r2SCAN gives Ca₂N [R3̄m, No. 166] a plasma frequency along the a axis of 3.4 eV and a plasma energy along the c axis of 0.88 eV. Experimentally, Ca2N (R-3m) has a plasma energy of 2.78 eV (Drude-Lorentz fit to reflectivity). r2SCAN+rVV10 gives Ba₂YScS₅ [Cmc2₁, No. 36] an EFG tensor eigenvalue V_zz for Y of 2.99 ×10²¹ V/m², a η_Q(Y) of 0.75, an EFG tensor eigenvalue V_zz for Sc of 2.03 ×10²¹ V/m², a η_Q(Sc) of 0.94, an absolute value of the nuclear quadrupole coupling constant of scandium of 10.8 MHz and a position of the highest-frequency peak in the scandium NQR spectrum of 2.09 MHz. r2SCAN gives Ca₅ScMg₆ [Immm, No. 71] a CIE 1976 lightness of 81, a color coordinate a* of 0.00, a CIE b* of 5 and a C*_ab of 5. r2SCAN predicts that Ti₃MoIr₂ [Cmmm, No. 65] has a single-crystal elastic constant C44 of 95.1 GPa, a single-crystal elastic constant C55 of 98.1 GPa and a single-crystal elastic constant C66 of 148 GPa. r2SCAN+rVV10 predicts that tetragonal TaMoN(001) on rhombohedral GST124(0001) has a shortest interatomic distance across the interface of 3.03 Å. r2SCAN+rVV10 gives Rb₂SiF₆ [Fm3̄m, No. 225] a mean atomic volume of 15.8 Å³/atom. r2SCAN gives YNiRh₄Ga₂ [P4/mmm, No. 123] an average Bader charge of Y of 1.61 e, an average Bader charge of Ni of 0.27 e, an average Bader charge of Rh of -0.66 e and an average Bader charge of Ga of 0.38 e. r2SCAN gives Cu2PuO2(PO4)2 [C2/m] an electron band mass of 8.20 m_e. OFR2 predicts that Sr3Mg4Si4 [Immm] has a density of 3.06 g/cm3 and a DOS at the Fermi level of 0.11 per eV per atom. r2SCAN predicts that a neutral Ba monovacancy (V_Ba) in BaZn₅ [Cmcm, No. 63] (at the Ba-rich extreme) has an energy of formation of 2.47 eV. r2SCAN+U+rVV10 gives Cr₂Ru₂O₁₁ [R3̄m, No. 166] a ΔE_f of -1.27 eV atom⁻¹. r2SCAN gives Ag7Au3Sn [P3m1] an imaginary part of the interband dielectric function at 0.5 eV of 144, an imaginary part of the interband dielectric function at 0.75 eV of 72, an imaginary part of the interband dielectric function at 1 eV of 44, an imaginary part of the interband dielectric function at 1.25 eV of 27, an imaginary part of the interband dielectric function at 1.5 eV of 20 and an imaginary part of the interband dielectric function at 2 eV of 8.4.